First-principles data

formula & space group & system & theory & remark & V/N [Å³/atom] & experiment \\
\hline
triclinic LaLu5WO12 & No. 1 & - & r2SCAN & - & 13.3 & - \\
monoclinic Ag2HgSiSe4 & No. 7 & - & r²SCAN+rVV10 & - & 25.3 & - \\
rhombohedral K2ZnGeCl6 & No. 146 & +1.5% biaxial strain in the (10-10) plane & HSE06 & - & 34.6 & - \\
1T-HfSe2 & P-3m1 & +3% uniaxial strain along [0001] & HSE06+D3 & - & 26.2 & - \\
triclinic C12H15N3S & No. 2 & - & r²SCAN+rVV10 & - & 9.1 & - \\
alpha-lithium antimonide & - & - & PBEsol & - & 19.3 & volume 19.88 Å³/atom (diffraction) \\
trigonal potassium hexachloroniobate(IV) (K2NbCl6) & No. 164 & - & r2SCAN & - & 26.7 & - \\
tetragonal HfZn2Al & No. 123 & - & r2SCAN & - & 16.1 & - \\
orthorhombic rubidium germanium iodide (RbGeI3) & No. 19 & - & r²SCAN+rVV10 & - & 38.2 & RbGeI3 (Pm-3m): volume 43.07 Å³/atom (diffraction) \\
rhombohedral Tl3Y3HfS8 & No. 166 & - & r²SCAN+rVV10 & - & 26.6 & - \\
olivine-type Mg2SnSe4 & - & - & r²SCAN+rVV10 & - & 25.0 & - \\
ScTiFeCo & F-43m & - & r2SCAN & - & 14.1 & - \\
YNiBi & P63mc & - & r2SCAN & - & 21.8 & - \\
Co2GaGe & Fm-3m & - & optPBE-vdW & - & 12.3 & - \\
tetragonal KTh2Si6N11 & No. 100 & - & r2SCAN & - & 12.5 & - \\
AsFCl2 & Cm & at 3 GPa & rVV10 & - & 21.3 & - \\
tetragonal ordered Ta0.75Nb0.25Cr2 & No. 115 & - & PBEsol & - & 13.4 & - \\
orthorhombic ordered Cs0.75K0.25Te & No. 71 & - & r²SCAN+rVV10 & - & 50.9 & - \\
orthorhombic Zr2Be2Tl & No. 65 & - & r2SCAN & - & 17.0 & - \\
hexagonal gadolinium disilicide (GdSi2) & No. 191 & - & r2SCAN & - & 19.3 & - \\
cubic RuGa12 & No. 229 & - & r2SCAN & - & 17.2 & - \\
CdMgSeTe & I212121 & - & PET-MAD-S 1.6+D3(BJ) (machine-learned potential) & - & 30.3 & - \\
triclinic NaAg2IrBr8 & No. 2 & - & r²SCAN+rVV10 & - & 26.7 & - \\
zincblende boron phosphide & No. 216 & - & r²SCAN+U+rVV10 & - & 11.6 & volume 11.68 Å³/atom (diffraction) \\
trigonal TiTa3C2 & No. 156 & - & HSE06 & - & 13.5 & - \\
tetragonal Ag2SI4 & No. 87 & - & optB88-vdW & - & 34.8 & - \\
tetragonal CaCoSi & No. 129 & - & r²SCAN+rVV10 & - & 18.8 & - \\
Nb5MnRh4 & P4/mmm & - & HSE06 & - & 15.2 & - \\
monoclinic C16H12Cl2F2N2 & No. 14 & - & r²SCAN+rVV10 & - & 10.3 & - \\
orthorhombic Ti3Ge & No. 63 & - & HSE06 & - & 15.9 & - \\
rhombohedral ordered Sn2.5Si1.5C & No. 160 & - & HSE06 & - & 20.2 & - \\
CaLi4P2 & Cmmm & - & PBEsol & doubtful: two programs disagree under PBEsol & 17.5 & - \\